Compound	Symmetry	System	measured	Theory	Remark	Volume [Å^3/atom]
tetragonal Tl₂TcClF₅	#107	-	-	r2SCAN	-	19
Si2S3O	C2	+1% biaxial strain in the (010) plane	-	PET-OMAD-S (machine-learned potential)	-	21
orthorhombic GeSe₂ (germanium diselenide)	#43	-	-	HSE06+D3	-	28
trigonal Li₂AgF₃	#164	at 3 GPa	-	PBEsol	-	10
hexagonal Hf₆PtSb₂	#189	-	-	r2SCAN	-	21
tetragonal LaCoGeN	#129	-	-	r2SCAN	-	16
rhombohedral Bi₂MnTe₄ (manganese bismuth telluride)	#166	-	volume = 31.69 Å³/atom (diffraction)	LAK	-	35
tetragonal Mn₃Ni₁₂Sn	#123	-	-	r2SCAN	-	12
rhombohedral Ca₃NiTiO₆	#167	-	-	r²SCAN+U	-	12
Th3P4-type Th₃Sb₄	-	-	volume = 29.51 Å³/atom (diffraction)	r2SCAN	-	30
hcp aluminum	-	-	Al (Fm-3m): volume = 16.60 Å³/atom (diffraction)	PBEsol	-	16
orthorhombic CsSnF₃ (cesium tin fluoride)	#62	-	CsSnF3 (P21/c): volume = 22.72 Å³/atom (296 K, diffraction)	PBEsol	doubtful: this method may have relaxed the cell to another structure than the given one	22
La2CuAu	Pmc21	-	-	r2SCAN	-	26
orthorhombic Fe₅Al₃	#65	+0.75% uniaxial strain along [001]	-	LDA	-	11
SrMg2Sn2	I4/mmm	+1.2% uniaxial strain along [110]	-	HSE06	-	28
tetragonal Al₂SnSe	#122	-	-	r2SCAN	-	27
trigonal BaCaCu₂As₂	#164	-	-	r2SCAN	-	22
tetragonal MoMnAs	#129	-1.5% uniaxial strain along [100]	-	PET-OMat-S (machine-learned potential)	-	16
orthorhombic Y₂Hf₃TiIr₄	#21	-	-	PBEsol	-	21
monoclinic Cu₂In₃Au₂	#12	-	-	HSE12	-	19
omega-phase zirconium	-	-	Zr (Im-3m): volume = 23.72 Å³/atom (diffraction)	PET-MAD-S 1.6 (machine-learned potential)	-	23
B1 aluminum nitride	-	-2% biaxial strain in the (110) plane	unstrained AlN (P63mc): volume = 10.43 Å³/atom (diffraction)	PBEsol+D3	-	8
orthorhombic Zn₂LiGaSe₄	#38	-	-	PBEsol	-	23
MgHgS2	R-3m	-	-	WC	-	24
Heusler MnFe₂Si	-	-1% biaxial strain in the (001) plane	unstrained MnFe2Si (Fm-3m): volume = 10.92 Å³/atom (diffraction)	LDA	-	10
triclinic Ca₅Cu₂Rh₂O₁₂	#1	-	-	r²SCAN+U	-	13
tetragonal La₂Pt₄Zn₃Ge	#115	-	-	r2SCAN	-	19
RbCoTiS3	P21/m	-	-	r2SCAN	-	22
tetragonal Ba₂In₄GaGe₃	#115	-	-	r2SCAN	-	27
rhombohedral K₃TaSeTe₃	#160	-	-	PBEsol	-	36
NaLuP2O6	R3	-	-	r2SCAN	-	14
triclinic Rb₄NiCo₂O₆	#2	-	-	PBE+U	-	19